Within DFT (r2SCAN), monoclinic Ca2Ir2Ge [C2/c, #15] is found to have a cell volume per atom of 20.8 Å3/atom.
roquesite (copper indium disulfide) (biaxial ε∥ = -3%, (001) plane) was studied in SOGGA, where its cell volume per atom equals 20.1 Å3/atom. In experiments on unstrained CuInS2 (I-42d), the volume is 21.20 Å³/atom (diffraction).
Within DFT (r2SCAN), rhombohedral HfZrN2 [R-3m, #166] is found to have a cell volume per atom of 11.8 Å3/atom.
tetragonal Y2TaNbGe2 [P-4m2, #115] was studied in DFT (r2SCAN), where its cell volume per atom equals 21.2 Å3/atom.
Within DFT (r2SCAN), BaNi2Ga2 [Fddd] is found to have a cell volume per atom of 20.2 Å3/atom.
La5Si3 [P63/mcm] was studied in DFT (r2SCAN), where its cell volume per atom equals 30.2 Å3/atom. As measured, La5Si3 (I4/mcm) has a volume of 28.05 Å³/atom (diffraction).
Within DFT (r2SCAN), orthorhombic Sr5(BO3)3Cl [C222_1, #20] is found to have a cell volume per atom of 14.7 Å3/atom. Measurements on it find a volume of 14.64 Å³/atom (diffraction).
Within r²SCAN+rVV10, trigonal RbAgPtCl6 [P312, #149] is found to have a cell volume per atom of 29.5 Å3/atom.